First-principles data

According to DFT-r2SCAN, orthorhombic Cu₁₁Sb₃ in Amm2 has a bulk elastic modulus of 119 GPa.
According to r2SCAN+U, sarcopside-type nickel orthophosphate has a bulk elastic modulus of 113 GPa.
At the DFT-r2SCAN level, tetragonal CrFe₂Ir in I4̄m2 shows a bulk elastic modulus of 178 GPa.
At the DFT-r2SCAN level, cubic CuZr₄Se₈ in F4̄3m shows a bulk elastic modulus of 57 GPa.
At the DFT-r2SCAN level, monoclinic SrNbSi₂O₇ in C2 shows a bulk elastic modulus of 144 GPa.
According to r2SCAN+U, CsNiAsO4 in R-3 has a bulk elastic modulus of 51 GPa.
According to r2SCAN+rVV10, monoclinic La₄AsTeSe₂ in P2/m has a bulk elastic modulus of 70 GPa.
At the rVV10 level, NiSO4·H2O in C2/c shows a bulk elastic modulus of 70 GPa. Measurements on it find a bulk modulus of 60 GPa (monoclinic kieserite type (alpha), high-pressure crystallography).
At the r2SCAN+rVV10 level, orthorhombic K₂NiTe₂ in Immm shows a bulk elastic modulus of 28 GPa.
At the DFT-r2SCAN level, tetragonal RhPtSn₄ in P4/mmm shows a bulk elastic modulus of 110 GPa.
At the PBEsol, Reuss's bound at 300 K, on the crystal relaxed again in that level, zircon-type gadolinium vanadate shows a bulk elastic modulus of 126 GPa. In the lab, GdVO4 (I41/amd) shows a bulk modulus of 114.6 GPa (powder, ultrasonic measurements).
At the DFT-r2SCAN level, LaYRu2Si2 in P4mm shows a bulk elastic modulus of 86 GPa.